First-principles data

Task: estimate the PBEsol+DMFT result for Co2Cu (space group I4/mmm).
Answer: electronic specific heat coefficient C$_{el}$/T 48.75 mJ/(mol K²)

Task: estimate the PBEsol+DMFT result for cubic CoV(110) surface (space group Pm$\bar{3}$m) (8.1 Å film).
Answer: electronic specific heat coefficient C$_{el}$/T 25.16 mJ/(mol K²)

Task: estimate the PBEsol+DMFT result for Sr4Ni3P (space group Pmm2).
Answer: electronic specific heat coefficient C$_{el}$/T 13.232 mJ/(mol K²)

Q: What does PBEsol+DMFT give for hexagonal V$_{5}$Ge$_{3}$ (space group P6$_{3}$/mcm) (+1% uniaxial strain along [1-100])?
A: The electronic specific heat coefficient C$_{el}$/T is 28.872 mJ/(mol K²).

Task: estimate the PBEsol+DMFT result for 2H-NbSe2 (space group P63/mmc) (+1% uniaxial strain along [11-20]).
Answer: electronic specific heat coefficient C$_{el}$/T 8.562 mJ/(mol K²)
As measured, unstrained NbSe2 (P63/mmc) has a Sommerfeld coefficient of 20.49 mJ/(mol K²).

Task: estimate the PBEsol+DMFT result for cubic Ni$_{3}$Si (trinickel silicide) (space group Fm$\bar{3}$m).
Answer: electronic specific heat coefficient C$_{el}$/T 7.652 mJ/(mol K²)

Task: estimate the PBEsol+DMFT result for cubic Mn (manganese) (space group Pm$\bar{3}$n).
Answer: electronic specific heat coefficient C$_{el}$/T 7.964 mJ/(mol K²)
As measured, Mn (cubic) has a Sommerfeld coefficient of 14 mJ/(mol K²).

Q: What does PBEsol+DMFT give for monoclinic VTi$_{5}$C$_{6}$ (space group C2/m) (-0.75% biaxial strain in the (100) plane)?
A: The electronic specific heat coefficient C$_{el}$/T is 7.55 mJ/(mol K²).

Q: What does PBEsol+DMFT give for orthorhombic BaMn$_{2}$N$_{3}$ (space group Cmcm)?
A: The electronic specific heat coefficient C$_{el}$/T is 13.272 mJ/(mol K²).

Task: estimate the PBEsol+DMFT result for monoclinic ordered Mg$_{0.5}$Zn$_{1.5}$Rh (space group P2$_{1}$/m).
Answer: electronic specific heat coefficient C$_{el}$/T 2.919 mJ/(mol K²)

Q: What does PBEsol+DMFT give for orthorhombic ZrRhCuSi$_{2}$ (space group F222)?
A: The electronic specific heat coefficient C$_{el}$/T is 6.295 mJ/(mol K²).

Q: What does PBEsol+DMFT give for orthorhombic MoAs$_{2}$ (molybdenum diarsenide) (space group Cmc2$_{1}$)?
A: The electronic specific heat coefficient C$_{el}$/T is 1.710 mJ/(mol K²).

Task: estimate the PBEsol+DMFT result for tetragonal FeRu$_{3}$Al$_{4}$ (space group P4/mmm).
Answer: electronic specific heat coefficient C$_{el}$/T 42.568 mJ/(mol K²)

Task: estimate the PBEsol+DMFT result for tetragonal Ni$_{4}$Rh$_{5}$Zn (space group P4/mmm).
Answer: electronic specific heat coefficient C$_{el}$/T 48.22 mJ/(mol K²)

Q: What does PBEsol+DMFT give for tetragonal Ti$_{3}$IrCo$_{2}$ (space group P4/mmm)?
A: The electronic specific heat coefficient C$_{el}$/T is 24.378 mJ/(mol K²).

Q: What does PBEsol+DMFT give for hexagonal SrRuO$_{3}$ (SRO) (space group P6$_{3}$mc) (at 10 GPa)?
A: The electronic specific heat coefficient C$_{el}$/T is 19.495 mJ/(mol K²).
Experimentally, SrRuO3 (Pnma) has a Sommerfeld coefficient of 30 mJ/(mol K²) (from 1 to 7 K, by relaxation calorimetry, on a polycrystal).